crystal	symmetry	case	functional	remark	result	lab value
Ca₄Mg	#12	-	r²SCAN	-	electric field gradient Vzz at Mg -0.09 ×10²¹ V/m²; electric field gradient asymmetry η at the magnesium nucleus 0.18; magnitude of CQ(Mg) 0.450 MHz; highest NQR transition frequency for Mg 0.134 MHz	-
metallic silver	#229	-	SCAN	-	average DOS within approximately ±0.4 eV of the Fermi level 0.291 states/eV per atom	-
anorpiment (arsenious sulfide)	-	O_S defect, site 2i at 0.24 0.38 0.25, in the growth that favours it most	r2SCAN+rVV10 with HSE06 band edges	-	formation energy at the VBM for charge state 0 0.29 eV; formation energy at the VBM for charge state -1 3.28 eV; formation energy at the VBM for charge state -2 5.27 eV	-
Ta₄Nb₄Au	#139	-	r²SCAN	metallic, and in good metals electrons carry most of the heat	K/μ 3.12; P-wave velocity VP 4.58 km s⁻¹; transverse sound velocity 2.17 km s⁻¹; average sound speed v_avg 2.44 km s⁻¹; Debye temp. 278 K; minimal lattice thermal conductivity (k_min) 0.72 W m-1 K-1	-
GaCrF5	Immm	-	HSE	-	maximum absolute site-projected moment within Cr spheres 3.12 μB	-
SrPtZnGe2	I-4m2	-	r²SCAN	-	mean ε2 over 800–2500 nm (interband only, no Drude term) 19	-
Zn₂SnSiP₄	#82	Gd_Zn defect, site 2c at 0 0.5 0.25	HSE	further charges may be stable; 4f levels left out	(-/+) charge transition level above the VBM 1.84 eV; (-/+) charge transition level below the CBM 0.11 eV	-
tetragonal ZrSiSe(001) on a rock-salt NiO(100) substrate	-	-	r2SCAN+rVV10	this method failed a lab check: work of separation	work of separation 0.57 J/m2	-
zinc aluminate spinel	#227	on the r2SCAN structure	G₀W₀@r2SCAN, plus r2SCAN's shift by spin-orbit coupling	-	calculated band gap Eg 7.21 eV	-
hcp Er(0001) on a hexagonal AlN(0001)A substrate	-	-	r2SCAN+rVV10	-	shortest interfacial contact distance 2.23 Å; dipole potential step across the interface 0.316 eV	-
Mn₂F₇	#12	-	r2SCAN+U	-	distance to the convex hull 30 meV atom⁻¹; density 3.37 g cm⁻³	-
C16H12Cl2F2N2	P21/c	-	r2SCAN+rVV10	-	Cl 3p electron count per atom (filled states) 5.0; band center ε_3p − E_VBM of occupied Cl states -3.08 eV; F 2p electron count per atom (filled states) 5.2; band center ε_2p − E_VBM of occupied F states -5.90 eV	-
Cd₄TeSe₂S	#121	-	r2SCAN+rVV10 and r2SCAN	-	maximum longitudinal piezoelectric stress coefficient 0.24 C m⁻²; maximum longitudinal piezoelectric strain constant 5.4 pC/N; maximum piezoelectric strain constant in shear 9.7 pC/N; absolute value of the hydrostatic piezoelectric modulus dh 0.0 pC/N; piezoelectric voltage constant g33 maximized over crystal orientation 60.1 mV m/N; (k_t²)_max 0.8 %	-
Cs2RhOCl5	Cmcm	-	r2SCAN+rVV10 shifted to the HSE06 gap	-	refractive index in the long-wavelength limit 1.97; high-frequency dielectric constant 3.87; n at 589 nm 2.09; static electronic birefringence 0.074; birefringence value (Δn) at λ = 589 nm 0.140; E_onset (direct absorption, α = 1/μm) 2.75 eV	-
SrAl₂GeO₆	#15	Hᵢ defect	HSE	-	(-/+) charge transition level above the VBM 4.22 eV; (-/+) charge transition level below the CBM 1.39 eV	-
C₅H₆O₂	#19	-	r2SCAN+rVV10 shifted to the HSE06 gap	-	refractive index in the long-wavelength limit 1.74; high-frequency dielectric constant 3.02; n at 589 nm 1.79; static electronic birefringence 0.183; birefringence value (Δn) at λ = 589 nm 0.231; Abbe no. 19	-
C24H24B2O6	P-1	-	r2SCAN+rVV10	-	distance to the convex hull 208 meV atom⁻¹; atomisation energy per atom 5.14 eV per atom; density 1.45 g cm⁻³	-
1T-SnSe2	P-3m1	-	HSE06+D3(BJ)	-	V/N 24.8 Å³/atom	volume 25.73 Å³/atom (diffraction)
half-Heusler HfPdSn	#216	-	r²SCAN	-	electron Fröhlich coupling constant 0.202; polaronic binding energy of a conduction electron 4.9 meV; electron-polaron mass m_pol 0.55 m_e; Fröhlich coupling constant α for holes 0.234; binding energy E_pol of a hole polaron 5.7 meV	-
Ni₂Rh₂GeSi	#99	-	r²SCAN	-	C_abs/V of a small sphere in water (400–700 nm) 14 μm²/μm³; C_abs/V of a small sphere in water (700–1350 nm) 6.5 μm²/μm³	-
L12 FePd3	Pm-3m	(110) surface, ending in half a plane of FePd over 2 Pd	r²SCAN	-	Fe magnetic moment (topmost sites, within atomic spheres) 3.52 μB; Pd magnetic moment (topmost sites, within atomic spheres) 0.31 μB	-
La₂Ni₄Sb₃P	#115	-	r²SCAN	-	interband part of Im ε(ω) at a photon energy of 0.5 eV 60; interband part of Im ε(ω) at a photon energy of 0.75 eV 43; interband part of Im ε(ω) at a photon energy of 1 eV 27; interband part of Im ε(ω) at a photon energy of 1.25 eV 19; interband part of Im ε(ω) at a photon energy of 1.5 eV 17; interband part of Im ε(ω) at a photon energy of 2 eV 17	-
C₁₂H₁₆O₂	#2	-	r2SCAN+rVV10	-	bulk modulus B 12 GPa	-
Cs₂YScTe₄	#164	-	GGA-PBEsol	-	bulk modulus B 31 GPa	-
Zn₃Al₂S₆	#146	-	HSE	-	high-frequency dielectric constant 4.73; refraction index 2.18; birefringence magnitude 0.024; below-bandgap Fresnel reflectance 0.137; high-frequency polarizability α∞ 30.2 Å³ per formula unit	-
pseudocubic Si₃P₄	#215	-	r²SCAN	-	G 62 GPa; Young modulus 146 GPa	-
Tb₂S₂IBr	#25	-	HSE	4f levels left out	calculated monolayer bandgap Eg 3.73 eV	-
LaGaOS2	Pbcm	S vacancy, site 4d at 0.34 0.51 0.25	r2SCAN with HSE06 band edges	further charges may be stable	zero-phonon line energy E_ZPL for capture of an electron by the defect with charge +1 1.63 eV; Franck-Condon shift dFC for capture of an electron by a center of charge +1 0.87 eV; average phonon energy ⟨ħω⟩ for electron trapping at a defect of charge +1 28 meV; lower bound on the Huang–Rhys factor S for electron capture in charge state +1 31.5; classical CC-diagram barrier to nonradiative electron trapping by a defect of charge +1 0.17 eV; emission peak energy for radiative electron capture in charge state +1 0.76 eV	-
B2NP	Pmn21	(100) surface, 10.0 Å film	MS0	-	surface electron affinity 3.87 eV	-
CsPH₂Cl₈	#2	-	r2SCAN+rVV10	-	E_form -1.01 eV per atom	-
HfZrO4	Pc	Mg on Hf's site next to W on Hf's site, an ordered alloy	PBE0	the host may rearrange around Mg_Hf–W_Hf(+3); the host may rearrange around Mg_Hf–W_Hf(+2)	(2+/3+) charge transition level above the VBM 0.96 eV	-
potassium diuranate	#14	-	r²SCAN	-	electric field gradient Vzz at K -0.97 ×10²¹ V/m²; electric field gradient asymmetry η at the potassium nucleus 0.97; magnitude of CQ(K) 1.42 MHz; highest NQR transition frequency for K 0.812 MHz; electric field gradient Vzz at U -65.6 ×10²¹ V/m²; electric field gradient asymmetry η at the uranium nucleus 0.68	-